Simulation summary

* V0.5Cr1.5O3 [R-3c], random alloy: r2SCAN+U volume 9.8 Å3/atom
* ScPd<sub>3</sub>Si<sub>2</sub> [C2/m]: DFT (r2SCAN) volume 15.8 Å3/atom
* Ni<sub>3</sub>InGa<sub>2</sub> [P6/mmm]: DFT (r2SCAN) volume 15.0 Å3/atom
* LiMnNp<sub>2</sub>O<sub>8</sub> [Cmmm]: DFT (r2SCAN) volume 12.0 Å3/atom
* In<sub>2</sub>SSe<sub>2</sub> [Imm2]: DFT (LDA) volume 26.3 Å3/atom
* BaCaMg [I4mm]: DFT (r2SCAN) volume 42.5 Å3/atom
* Pd2AlSn4 [R-3m]: DFT (r2SCAN) volume 22.0 Å3/atom
* pyrite-type CoTe<sub>2</sub>: DFT (r2SCAN) volume 20.7 Å3/atom; vs experiment: CoTe2 (Pnnm): volume = 21.60 Å³/atom (diffraction)
* InN [P42/mnm], -1% biaxial strain in the (001) plane: PET-OMat-S (machine-learned potential) volume 16.6 Å3/atom; vs experiment: unstrained InN (P63mc): volume = 15.39 Å³/atom (diffraction)
* Ti2Ru3Ni2Al3 [P4mm]: DFT (r2SCAN) volume 13.3 Å3/atom
* MnFeSe<sub>2</sub> [P-4m2], +3% uniaxial strain parallel to [001]: r2SCAN+D3(BJ) volume 18.9 Å3/atom
* SrCuIn<sub>6</sub> [P4/mmm]: DFT (r2SCAN) volume 25.8 Å3/atom
* SnSe [I4/m]: r2SCAN+rVV10 volume 32.5 Å3/atom; vs experiment: SnSe (Fm-3m): volume = 27.27 Å³/atom (diffraction)
* Mn<sub>3</sub>CoRh<sub>12</sub> [P4/mmm]: DFT (r2SCAN) volume 13.6 Å3/atom
* V<sub>2.5</sub>Fe<sub>2.5</sub>SiB<sub>2</sub> [I4/mcm], configurationally random alloy: DFT (r2SCAN) volume 10.5 Å3/atom
* ZrGe<sub>2</sub>O<sub>6</sub> [P4<sub>2</sub>/mnm]: DFT (r2SCAN) volume 10.5 Å3/atom